Simulation summary

In experiments on CdTe0.2S0.8 (alloy), the optical gap is 2.0 eV (film, direct allowed transition, Tauc plot). At the HSE level, ordered CdTe0.2S0.8 (P3m1) shows a theoretical bandgap energy of 0.6 eV. At the rVV10 level, ordered NbS1.25Se0.75 (P3m1) shows a theoretical bandgap energy of 0.0 eV. According to HSE, Na3Ag3P2 (R-3m) has a theoretical bandgap energy of 0.8 eV. Experiment gives unstrained Cu2HgSnS4 (I-42m) a band gap of 0.9 eV (powder, diffuse reflectance). At the PBEsol+D3(BJ) level, Cu2HgSnS4 (I-42m) (-3% biaxial strain in the (001) plane, other dimensions held) shows a theoretical bandgap energy of 0.0 eV. According to GAM, NiGaAs (P4/nmm) has a theoretical bandgap energy of 0.0 eV. At the HSE level, Na2FeH2F8 (C2/m) shows a theoretical bandgap energy of 2.7 eV. In experiments on LaVO4 (monoclinic monazite, P21/c), the band gap is 3.5 eV (powder). According to HSE, tetragonal LaVO4 (I41/amd) has a theoretical bandgap energy of 4.7 eV. At the HSE level, C22H24O16Pr2 (P-1) (remark: 4f levels left out) shows a theoretical bandgap energy of 4.6 eV. At the HSE level, ordered In2S0.5Se2.5 (C2/m) (remark: doubtful) shows a theoretical bandgap energy of 0.3 eV. According to HSE, a substitutionally disordered alloy of Cu2ZnSn0.25Ge0.75S4 (Pmn21) has a theoretical bandgap energy of 1.6 eV. At the r²SCAN level, Mn2FeNi9 (P-3m1) shows a theoretical bandgap energy of 0.0 eV. According to HSEsol, the (100) surface of SrRhSn (P4/nmm) (6.7 Å film) has a theoretical bandgap energy of 0.0 eV. According to r2SCAN0, Si2CGe (I-42d) (-2.25% biaxial strain in the (001) plane) has a theoretical bandgap energy of 2.1 eV. According to HSE, MnHf(SO4)3 (R3c) has a theoretical bandgap energy of 5.5 eV. According to HSE, ordered CaSe0.8Te0.2 (I4/m) ((001)-plane biaxial strain: -1%) has a theoretical bandgap energy of 2.8 eV. According to HSE, ZrNb2Si2C5 (P3m1) (P3m1-ordered, unlike-pair fraction 40%) has a theoretical bandgap energy of 0.0 eV. According to HSE, PtBi2SnO6 (R3) has a theoretical bandgap energy of 0.0 eV. Experimentally, GeS2 (amorphous) has an optical gap of 3.07 eV (298 K, Tauc gap). According to HSE, CdI2-type germanium(IV) sulfide has a theoretical bandgap energy of 1.4 eV. According to r2SCAN+U, beta-BaV2(P2O7)2 has a theoretical bandgap energy of 1.6 eV. According to PBEsol+DMFT, PtNi4In (P-6m2) has a theoretical bandgap energy of 0.0 eV. At the HSE level, Rb2ThPuTe4 (P2/m) shows a theoretical bandgap energy of 0.0 eV. At the r2SCAN+D3(BJ) level, ZnCd3SSeTe2 (Cm) shows a theoretical bandgap energy of 1.0 eV. According to rSCAN, Ga4B2N4AsP (Cm) has a theoretical bandgap energy of 1.3 eV. According to PBE0-1/3, CaTiF6 (Fm-3m) has a theoretical bandgap energy of 8.9 eV.